With DFT (r2SCAN), we obtain for Ca<sub>3</sub>MoO<sub>6</sub> in P2<sub>1</sub>/c a calculated band gap of 2.78 eV.

Calculations on Ag8CuSn3 in P3m1 (at 2 GPa) with optB86b-vdW yield a calculated band gap of 0.00 eV.

With hybrid DFT (HSE06), we obtain for La<sub>2</sub>OSeF<sub>2</sub> in R-3m a calculated band gap of 3.76 eV.

With GW (G0W0@r²SCAN), we obtain for gamma-GaSe in R3m (sheared by +3% between the [11-20] and [1-100] axes) a calculated band gap of 2.14 eV. When unstrained GaSe (R3m) is measured, the band gap is 2.0 eV.

With DFT (r2SCAN), we obtain for Pb<sub>4</sub>CdS<sub>3</sub>Se<sub>2</sub> in I4mm a calculated band gap of 0.53 eV.

Calculations on Fe<sub>4</sub>PtNi in P6/mmm (under biaxial strain of +2% in the (0001) plane) with OFR2 yield a calculated band gap of 0.00 eV.

Calculations on TiCoAl in I4mm (-1.5% uniaxial strain along [001], other dimensions held) with HISS yield a calculated band gap of 0.00 eV.

With hybrid DFT (HSE06), we obtain for SrFeC in P4/nmm a calculated band gap of 0.00 eV.

With hybrid DFT (HSE06), we obtain for Ca<sub>3</sub>AlTi<sub>2</sub>Si<sub>3</sub>O<sub>14</sub>F in P-1 a calculated band gap of 4.80 eV.

Calculations on CsRbInBr<sub>3</sub> in Cmmm with hybrid DFT (HSE06) yield a calculated band gap of 1.03 eV.

Calculations on CaAsS<sub>3</sub> in R-3 with rVV10 yield a calculated band gap of 1.85 eV.

Calculations on tetragonal KNbO<sub>3</sub> with DD-RSH-CAM yield a calculated band gap of 4.00 eV.

With hybrid DFT (HSE06), we obtain for Ga5AlN6 in Pmm2 a calculated band gap of 3.31 eV.

Calculations on La<sub>4</sub>PdPt<sub>2</sub> in C2/m with DFT (r2SCAN) yield a calculated band gap of 0.00 eV.

With hybrid DFT (HSE06), we obtain for CsRbGdLuO<sub>4</sub> in Pmma a calculated band gap of 4.27 eV.

Calculations on LiHfPtTl in F-43m with GW (G0W0@HSE06) yield a calculated band gap of 1.40 eV.